DFT results

Formula	Symmetry	System	Functional	Remark	Computed bandgap energy [eV]	expt.
orthorhombic V2MoO8 (vanadium molybdenum oxide)	Cmm2	-	G0W0 with spin-orbit coupling	-	2.19	-
monoclinic ordered HfSe1.5Te0.5	Pm	sheet, 2 layers	DFT (LDA)	-	0.00	-
tetragonal Rb4GaBr5 (rubidium gallium bromide)	I4	-	DFT (r2SCAN)	-	4.00	-
trigonal CuMgMo2N3 (copper magnesium molybdenum nitride)	P3m1	-	DFT (r2SCAN)	-	0.00	-
Th3P4	I-43d	-	DFT (r2SCAN)	-	0.54	band gap = 0.44 eV (experimental value quoted from Schoenes et al.)
monoclinic TaCoIr intermetallic	C2/m	-	DFT (r2SCAN)	-	0.00	-
Li7NbO6	P1	-	hybrid DFT (HSE06)	-	5.51	-
orthorhombic Ta2Pt3S8 (tantalum platinum sulfide)	Pbam	-	hybrid DFT (HSE06)	-	1.25	-
tetragonal FeCuP (iron copper phosphide)	P4/nmm	-	hybrid DFT (HSE06)	-	0.00	-
hexagonal Ta2Nb2AuC3 (tantalum niobium gold carbide)	P6_3/mmc	-	DFT (r2SCAN)	-	0.00	-
orthorhombic LiLa4AlTiO10	Cmc2_1	-	DFT (r2SCAN)	-	3.68	-
wadsleyite (Mg2SiO4)	Imma	-	GW (G₀W₀@PBEsol)	-	7.52	Mg2SiO4 (forsterite, Pnma): band gap = 8.7 eV (300 K, normal-incidence specular reflectance)
SnSi5	Cmc21	on the lattice of GeSi5	DFT (PBEsol)	doubtful: the gap is so narrow that the bands may be crossed or inverted	0.06	-
orthorhombic In2AlN3 (indium aluminum nitride)	Cmc2_1	-	r2SCANh	-	2.02	-
CsK2Na2H5	C2/m	-	hybrid DFT (HSE06)	-	3.55	-
monoclinic Ca3Tl3SeS2Cl3	Cm	-2% uniaxial strain along [100]	hybrid DFT (HSE06)	-	3.20	-